DFT results

ZnGa2SiAs4 [I-42m] by DFT-r2SCAN → vibrational free energy (50 K) 36 meV/atom, vibrational free energy (100 K) 33 meV/atom, vibrational free energy (200 K) 16 meV/atom, vibrational free energy (298 K) -11 meV/atom, vibrational free energy (600 K) -136 meV/atom, vibrational free energy (1000 K) -361 meV/atom
BaSr3Mo4O12 [P4/nmm] by r2SCAN+U → formation energy -2.62 eV/atom
VCu4Zn5 [P4/mmm] by DFT-r2SCAN → shear modulus 50.1 GPa, Young's modulus 133 GPa, Poisson ratio 0.33, density 8.24 g/cm³, hydrostatic bulk modulus 131 GPa, universal anisotropy index 3.5
cubic antiperovskite Ca3GeO [Pm-3m] by DFT-r2SCAN → volume 20.8 Å³/atom [measured: volume 21.14 Å³/atom (diffraction)]
B1 rubidium fluoride, +2% strain applied along the [001] axis by PET-OMAD-S+D3(BJ) (machine-learned potential) → volume 21.5 Å³/atom [measured: unstrained RbF (Fm-3m): volume 22.43 Å³/atom (diffraction)]
CaAu6Zn2 [P6/mmm] by DFT-r2SCAN → mean Bader basin volume (Ca) 13.5 Å³, mean Bader basin volume (Au) 24.3 Å³, mean Bader basin volume (Zn) 15.0 Å³
monoclinic HgCdO2(11-1)/wolframite-type InNbO4(11-1) interface by r2SCAN+rVV10 → work of separation 1.44 J/m², shortest distance across 2.12 Å, interface dipole -1.54 eV
Sc6Cu5Si [Cmmm] by DFT-r2SCAN → formation energy -0.35 eV/atom
nickel titanate [R3c], evaluated at temperature T = 300 K by r2SCAN+U → frequency below which heat is carried (50%) 88 cm-1, frequency below which heat is carried (90%) 238 cm-1
Be2Zn3Se4Te [R3m], -3% biaxial strain in the (11-20) plane, other dimensions held by DFT-HSE06 → calculated smallest direct gap 2.711 eV, energy relative to the unstrained cell 20.58 meV/atom, mean in-plane stress, positive in tension -5.369 GPa
AgIn5O8 [F-43m] by DFT-r2SCAN → sunlight absorbed by an opaque piece 88 %, daylight through a 10 nm film 93 %, mean interband ε2 from 800 to 2500 nm 1.4
CaPtGa [Pnma], (101)-oriented surface, outermost layer Ca2Pt, subsurface Ga by DFT-r2SCAN → surface energy 0.82 J/m2